formula	space group	experiment	method	calculated VBM–CBM gap [eV]
Zn₂SrP₂	P-3m1, #164	band gap = 1.7 eV (powder, diffuse reflectance)	G0W0 with spin-orbit coupling	1.66